Simulation summary

Ba2ScGaS5 (space group Cmc21); r2SCAN+rVV10; scandium electric field gradient (V_zz): 1.38 ×10²¹ V/m²; scandium electric field gradient (EFG) asymmetry parameter: 0.38; magnitude of e²qQ/h at the Sc site: 7.36 MHz; highest Sc NQR frequency: 1.55 MHz; gallium electric field gradient (V_zz): -4.78 ×10²¹ V/m²; gallium electric field gradient (EFG) asymmetry parameter: 0.55
ZrSiSb (space group P4/nmm), (001) facet, sites: 1; RPA, on RPBE's structures; adsorption energy ΔE_ads of H at the random-phase approximation (RPA) level: -0.07 eV
Tl2Zn3F8 (space group R-3m); r2SCAN+rVV10; net magnetization: 0.00 μ_B/atom
Ir3Pt (space group R-3m); r²SCAN; unscreened Drude plasma frequency ħω_p: 8.29 eV; lowest principal unscreened plasma frequency: 7.27 eV; plasmonic quality factor −ε_1/ε_2 at 633 nm: 0.82; solar energy absorption of an opaque layer: 19 %; T_vis of a 10 nm film: 11 %; width of the energy range where the principal components of Re ε differ in sign: 0.00 eV
CsNbO3 (space group R3m); HSE06; volume per atom: 15.5 Å3/atom; vs measured: CsNbO3 (P21/c): volume 18.67 Å³/atom (diffraction)
RaBe2As2 (space group I4/mmm); r²SCAN; highest As NQR frequency: 7.16 MHz
Rb2PrCl5 (space group Pnma); r2SCAN+rVV10; m_e* (DOS): 5.8 m_0; effective conduction band density of states (300 K): 3.5e+20 per cm³; E_CB2 − E_CB1: 0.00 eV; valence-band hole effective mass: 11 m_0; effective hole mass for density of states calculations: 13 m_0; effective density of states in the valence band at room temperature: 1.1e+21 per cm³
CdO (space group P63mc), electrons; r2SCAN with spin–orbit coupling (remark: The undoped crystal's own electrons and holes change the coefficient by 10 μV/K or more up to 10¹⁸ per cm³ at 300 K, up to 10¹⁹ at 600 K and up to 10¹⁹ at 900 K, and the second set's often at heavier doping and lower temperature too. Those values hang on the gap, and on giving electrons and holes the same relaxation time. r2SCAN usually makes a gap too narrow); peak thermoelectric power factor per relaxation time at room temperature for a thermopower magnitude of 100 μV/K or more: 0.70 ×10¹⁰ W/(m K² s); peak thermoelectric power factor per relaxation time at 600 K for a thermopower magnitude of 100 μV/K or more: 2.3 ×10¹⁰ W/(m K² s); peak thermoelectric power factor per relaxation time at 900 K for a thermopower magnitude of 100 μV/K or more: 4.7 ×10¹⁰ W/(m K² s)
Rb2Pb(SeO4)2 (space group R-3m), conduction electrons; r2SCAN with spin–orbit coupling; 600 K Seebeck coefficient when doped to 1e+18 carriers per cubic centimeter: -602 uV/K; 600 K Seebeck coefficient when doped to 1e+19 carriers per cubic centimeter: -405 uV/K; 600 K Seebeck coefficient when doped to 1e+20 carriers per cubic centimeter: -216 uV/K; 600 K Seebeck coefficient when doped to 1e+21 carriers per cubic centimeter: -77 uV/K
SrHf4(PO4)6 (space group R-3); r²SCAN; heat of formation: -3.06 eV/atom
RbNbF5 (space group C2/c); r²SCAN; Nb local moment: 0.47 μB
HgCd2SeS2 (space group Cmc21); r2SCAN+rVV10; energy above hull (E_hull): 29 meV/atom; cohesive energy (E_coh): 2.62 eV/atom; density ρ: 5.98 g/cc; formation energy per atom including spin-orbit coupling: -0.582 eV/atom